compound & space group & case & functional & result & measured \\
\hline
orthorhombic SiC & Imm2 & +1.5% equibiaxial strain in (010) & CHGNet 0.3.0 (machine-learned potential) & average volume per atom 11 Å3/atom & unstrained SiC (R3m): volume = 10.33 Å³/atom (diffraction) \\
tetragonal Zr2CuSb3 & P-4m2 & - & r2SCAN meta-GGA & 5p-projected electron count per Sb site in the occupied bands 3.6; EF-referenced center of mass of the occupied Sb 5p partial DOS -2.76 eV & - \\